DFT results

According to r²SCAN, tetragonal SrThNb2O8 [I-4, no. 82] has a strontium electric field gradient (V_zz) of -2.20 ×10²¹ V/m², a Sr-site field-gradient asymmetry parameter of 0.00, a Sr NQCC (absolute value) of 16.3 MHz, a highest nuclear quadrupole resonance frequency of strontium of 2.71 MHz, a thorium electric field gradient (V_zz) of -12.9 ×10²¹ V/m² and a Th-site field-gradient asymmetry parameter of 0.00.
At the r²SCAN level, orthorhombic VFeIrPt [Pmmm, no. 47] (remark: metallic, and in good metals electrons carry most of the heat) shows a bulk/shear modulus ratio of 1.74, a longitudinal wave velocity of 5.31 km/s, a transverse wave speed c_T of 3.03 km/s, a mean acoustic wave velocity of 3.37 km/s, a θ_D of 418 K and a minimum phonon thermal conductivity of 1.1 W/(m K).
According to r2SCAN-L, rock-salt CrN has a local spin moment on Cr of 2.23 μB. In the lab, it shows an ordered moment of 2.4 μB (for Cr, in the orthorhombic phase below the Néel point, by neutron diffraction).
At the HSE level, cubic Rb4KPu3O12 [Im-3m, no. 229] shows a calculated direct gap E_g^dir of 2.49 eV.
According to r²SCAN, rhombohedral Cu3Pt3Se8 [R-3m, no. 166] has an electron occupation of the 3d subshell per copper atom of 9.7, a centroid of the occupied Cu 3d PDOS (E_F = 0) of -2.40 eV, an electron occupation of the 5d subshell per platinum atom of 8.4, a centroid of the occupied Pt 5d PDOS (E_F = 0) of -4.23 eV, an electron occupation of the 4p subshell per selenium atom of 4.5 and a centroid of the occupied Se 4p PDOS (E_F = 0) of -3.73 eV.
At the HSEsol level, a (100)-oriented surface of orthorhombic ScNiCu [Cmcm, no. 63] (7.9 Å thick film) (remark: doubtful: it includes the strain energy of another functional's geometry) shows a surface energy σ of 1.8 J/m2.
According to r2SCAN+rVV10, a randomly substituted solid solution of HfSe1.125S1.875 [P21/m, no. 11] has an enthalpy of mixing of 10.1 meV per atom, an enthalpic interaction parameter of 0.058 eV per shared site, a mass density of 6.25 g/cc and a (V − V_Vegard)/V_Vegard of 0.7 %.
At the r2SCAN+rVV10 level, a (20-1)-oriented surface of monoclinic Ta2RhS6 [C2/m, no. 12] (top layer S, then 2 S) shows a S surface-atom displacement along the outward normal, referenced to the slab center of 0.02 angstrom.
At the GGA-PBEsol level, cubic LiAgZnIn [F-43m, no. 216] shows a minimum optical phonon frequency ω_min at the Γ point (imaginary modes negative) of 108.1 cm⁻¹.
According to r²SCAN, BaPdO2 [Cmcm] (remark: without LO-TO splitting) has a highest optical phonon frequency at Γ of 576 cm⁻¹.
According to HSE06 with spin–orbit coupling, the Hg0.3125Cd0.25Mg0.4375S/Hg0.375Mg0.625S0.875Se0.125 interface, pseudomorphic on Cd0.4375Mg0.5625S(001) has an electron barrier from Hg0.3125Cd0.25Mg0.4375S into Hg0.375Mg0.625S0.875Se0.125 of 0.094 eV, a hole barrier from Hg0.3125Cd0.25Mg0.4375S into Hg0.375Mg0.625S0.875Se0.125 of -0.041 eV, a calculated band gap of Hg0.3125Cd0.25Mg0.4375S of 2.209 eV and a calculated band gap of Hg0.375Mg0.625S0.875Se0.125 of 2.262 eV.
At the r²SCAN level, rhombohedral Sc4Ir3Zn [R-3m, no. 166] shows an Im ε_inter at ħω = 0.5 eV of 52, an Im ε_inter at ħω = 0.75 eV of 34, an Im ε_inter at ħω = 1 eV of 53, an Im ε_inter at ħω = 1.25 eV of 48, an Im ε_inter at ħω = 1.5 eV of 31 and an Im ε_inter at ħω = 2 eV of 13.
According to r²SCAN, fergusonite YNbO4 [C2/c, no. 15] (T = 600 K) has a κ_ph of 2.8 W/(m K), an isotopically pure lattice thermal conductivity of 2.8 W/(m K), a κ_L at 100 nm grain size of 2.5 W/(m K), a lattice thermal diffusivity of 0.90 mm²/s, a heat capacity at constant volume (C_v) of 3.10 MJ/(m³ K) and an anharmonic linewidth/frequency (heat-capacity-weighted, %) of 5.1.
According to BEEF-vdW, a (001)-oriented surface of orthorhombic Mn6Co5Ni [Immm, no. 71] (12.0 Å thick film) has a near-Fermi-level density of states (DOS, window half-width ≈ 0.2 eV) of 0.962 states/eV per atom, a spin polarization near the Fermi level of 31.43 % and a largest on-site spin moment of 3.437 μB.
According to HSE, triclinic C10H12O3N2 [P1, no. 1] has a calculated E_gap of 6.1 eV.
According to r2SCAN with HSE06 band edges, the point defect O_i in orthorhombic Cd2ZnO3 [Imm2, no. 44] has a 0–0 transition energy for electron capture starting from charge state +1 of 0.64 eV, a lattice reorganization energy λ (e⁻ capture, initial q = +1) of 0.83 eV, a ⟨ħω⟩ (e⁻ capture, initial q = +1) of 76 meV and a classical energy barrier to non-radiative electron capture by the defect in charge state +1 of 0.01 eV.
According to r2SCAN with spin–orbit coupling, triclinic C9H5N3S [P-1, no. 2] has a valence-band spin splitting of 0.00 meV, an α (VB spin splitting) of 0.00 eV Å, a conduction-band spin splitting Δ_c of 0.00 meV and a conduction-band spin-splitting constant α of 0.00 eV Å.
According to GGA-PBEsol, hexagonal HfMo6P4 [P-6m2, no. 187] has a minimum optical phonon frequency ω_min at the Γ point (imaginary modes negative) of 52.51 cm⁻¹.
At the r2SCAN with HSE06 band edges level, the point defect O_i in triclinic CaGe2O5 (at the chemical potential limit most favorable to the defect) (remark: further charges may be stable) shows a formation energy (E_F = E_g/2) of 2.83 eV.
At the DD-RSH-CAM level, the point defect Ni_Pt in cubic Rb2PtCl6 [Fm-3m, no. 225] (remark: further charges may be stable) shows a (0/−) CTL above the VBM of 1.13 eV, a (0/−) CTL below the CBM of 3.75 eV, a (−/2−) CTL above the VBM of 2.95 eV and a (−/2−) CTL below the CBM of 1.93 eV.
According to r²SCAN, orthorhombic CoNi2Zn8 [Immm, no. 71] has a Co-3d N(E_F) per eV per Co atom of 0.49, a Ni-3d N(E_F) per eV per Ni atom of 0.32 and a Zn-3d N(E_F) per eV per Zn atom of 0.006.
According to HSE, tetragonal Ba2CrO3F [P4/nmm, no. 129] has an ε_inf of 3.73, a refractive index (RI) of 1.93, a birefringence of 0.089, a sub-bandgap reflectance of 0.101 and an α_e of 12.4 Å³ per formula unit.
At the r²SCAN level, tetragonal Zn2AuAlSe4 [I-42m, no. 121] shows a mass density of 5.94 g/cc, a signed distance to the hull of all other phases (positive above) of 61 meV per atom and a cohesion energy of 3.21 eV/atom.
At the HSE06+D3 level, an atomically thin sheet of rhombohedral Hf3S3Se2Te [R3, no. 146] (2 ML) (remark: doubtful) shows a surface IP of 5.9 eV.
According to r²SCAN, Ba2AgSbO6 [I4/m] (at 300 K) has a cubic force at classical thermal amplitudes (% of harmonic) of 18, a four-phonon scattering as a percentage of all scattering of heat-carrying phonons of 25 and an off-diagonal contribution to lattice thermal conductivity in percent of 17.
At the r²SCAN level, Cr2RuN [R3m] shows a modulus of rigidity of 140 GPa, a tensile modulus of 344 GPa, a lateral contraction ratio ν of 0.23, a mass density of 8.33 g/cc, a bulk modulus of 212 GPa and a universal anisotropy factor A_U of 0.12.
According to r²SCAN, a (110)-oriented surface of tetragonal Nb2RhCo [P4/mmm, no. 123] (7.9 Å thick film) has a work function Φ of 4.2 eV.
According to r2SCAN+rVV10, monoclinic C15H18ClF2NO [C2, no. 5] has a DOS effective mass m_d* of the conduction band of 3.4 m₀, a CB effective density of states at 300 K of 1.6e+20 cm^-3, an energy separation between the two lowest conduction bands of 0.14 eV, a hole mass of 24 m₀, a DOS effective mass m*_DOS (holes) of 14 m₀ and a N_v at 300 K of 1.4e+21 cm^-3.
According to r2SCAN+rVV10, monoclinic Ag3Bi2GeTe6 [C2/m, no. 12] has an electron occupation of the 4d subshell per silver atom of 9.9, a centroid of the occupied Ag 4d PDOS (E_F = 0) of -4.22 eV, an electron occupation of the 6s subshell per bismuth atom of 1.9, a centroid of the occupied Bi 6s PDOS (E_F = 0) of -10.96 eV, an electron occupation of the 6p subshell per bismuth atom of 2.6 and an electron occupation of the 4s subshell per germanium atom of 1.8.
At the r²SCAN level, orthorhombic SrMnIn4 [Cmcm, no. 63] shows a spontaneous magnetization of 0.28 T and a spin polarisation P(E_F) of -28 %.
According to the study of a defect (r2SCAN+rVV10, against HSE06's band edges), the point defect Ni_i in trigonal Bi3Te2S [P-3m1, no. 164] has a formation energy of the defect with the Fermi level at mid-gap, under growth conditions that favour it of 0.53 eV and an interstitial formation energy at mid-gap (elemental reference) of 0.25 eV.
According to r2SCAN+U, Na2NiAlF7 weberite has a bulk modulus B of 73 GPa.